Calculated properties

Within r2SCAN, Na2BaUOS4 (Pm) is found to have a high-frequency dielectric constant of 6.13, a wavenumber of the softest optical phonon of 34 cm⁻¹, a max. Gamma-point phonon frequency (incl. LO/TO splitting) of 641 cm⁻¹ and a frequency of Na vibrating in phase with its periodic images of 131 cm⁻¹.
Within r2SCAN, orthorhombic LaSnSi (Cmcm) is found to have a mass density of 5.86 g/cm³, an energy relative to competing phases of 65 meV per atom, a cohesive energy per atom of 4.60 eV atom⁻¹ and a DOS(E_F) of 0.43 per eV per atom.
Within r2SCAN, Sc4Mn7Al (P-3m1) (-3% uniaxial strain along [11-20]) is found to have a calculated E_gap of 0.00 eV.
Within PBEsol, Sc2InAlN4 (R-3m) is found to have a wavenumber of the lowest-lying optical phonon at the Brillouin zone centre (negative if imaginary) of 119.2 cm⁻¹, an average κ_L at 300 K of 9.150 W m⁻¹ K⁻¹, a κ_L (⊥ c, 300 K) of 10.73 W m⁻¹ K⁻¹, a lattice thermal conductivity κ_L along c at 300 K of 5.992 W m⁻¹ K⁻¹ and a directionally averaged lattice thermal conductivity at 300 K without isotope scattering of 9.156 W m⁻¹ K⁻¹.
BaAl2O(BO3)2 (R32) was studied in PBEsol, where its atomic volume equals 14.8 Å³ per atom.
Experiment gives NbC (Fm-3m) a volume of 11.16 Å³/atom (diffraction). Within vdW-DF-C09, hexagonal NbC (P-6m2) is found to have an atomic volume of 11.5 Å³ per atom.
hexagonal LiAgGe (P6_3/mmc) was studied in r2SCAN, where its wavenumber of the lowest-lying optical phonon at the Brillouin zone centre (negative if imaginary) equals 30.99 cm⁻¹.
Within r2SCAN, of the electrons alone, at long wavelengths, orthorhombic CsGaO2 (Cmc2_1) is found to have a refr. index of 1.677 and a birefringence δ of 0.058.
rhombohedral EuNi12B6 (R-3m) was studied in PBE, where its total magnetic moment per atom equals 0.00 μ_B/atom.
Within PBEsol, a (100) surface slab of AgIn (about 7 Å thick (on the ordered crystal's own axes)) is found to have a cell length a of 3.483 Å, a b of 4.839 Å, a mean nearest-neighbour distance of 2.894 Å and a vertical distance between the top and bottom atoms of 5.166 Å.
Experimentally, InS (Pnnm) has a band gap of 2.11 eV (orthorhombic, single crystal, 10 K, optical absorption). orthorhombic InS (Pnnm) was studied in HSE06, where its calculated E_gap equals 1.80 eV.
Neutral hydrogen in an interstitial position (H(i)) in trigonal Ge (P-3m1) (36-atom cell, from the pure elements) was studied in PBEsol (remark: doubtful), where its E_form equals 1.23 eV.